DFT results

Q: What does r²SCAN give for SnGa$_{4}$Ir$_{2}$Ru (space group P$\bar{4}$n2)?
A: The formation energy from the elements is -0.38 eV per atom.

Q: What does r2SCAN+rVV10 shifted to the HSE06 gap give for AgInBr4 (space group P-42c)?
A: The zero-frequency electronic refractive index is 1.90, the optical permittivity ε$_{opt}$ is 3.62, the index of refraction n for 589 nm light is 1.96, the birefringence in the long-wavelength limit is 0.002, the birefringence (λ = 589 nm) is 0.006 and the V-number is 19.

Q: What does r²SCAN give for Rh5GaB2 (space group Immm)?
A: The resistivity–mean free path product along the worst axis is 18.0 ×10⁻¹⁶ Ω m².

Task: estimate the r²SCAN result for Mn4FeGe (space group C2/m).
Answer: ρ 7.19 g/cm³, E$_{compound}$ − E$_{competing}$ phases 30 meV/atom, cohesive energy (E$_{coh}$) 3.66 eV per atom and density of states at the Fermi level 0.55 per eV per atom

Q: What does DFT-LDA give for the (100) PtCoSr$_{2}$O$_{6}$ surface (space group I4/m) (10.5 Å thick film)?
A: The net magnetic moment μ is 0.30 Bohr magnetons per atom.

Q: What does r2SCAN+U give for CaLaAgFeO6 (space group Pc)?
A: The m$_{e}$* at 5° from the ab-plane normal is 1.1 m₀, the effective electron mass in the b direction is 4.3 m₀ and the conduction-band effective mass at 5° from the a axis is 8.7 m₀.

Task: estimate the r²SCAN result for β-silicon nitride (-1.5% [11$\bar{2}$0] uniaxial strain).
Answer: strain energy per atom 2.492 meV/atom and uniaxial stress (tension positive) -5.073 GPa

Q: What does HSE give for CdBiO$_{2}$I (space group P2$_{1}$/m)?
A: The calculated direct gap E$_{g}$^dir is 3.43 eV, the calculated band gap with SOC is 2.83 eV and the calculated lowest direct energy gap with spin–orbit effects is 3.02 eV.
In the lab, CdBiO2I (alloy, I4/mmm) shows a band gap of 2.52 eV (nanostructure, optical absorption edge).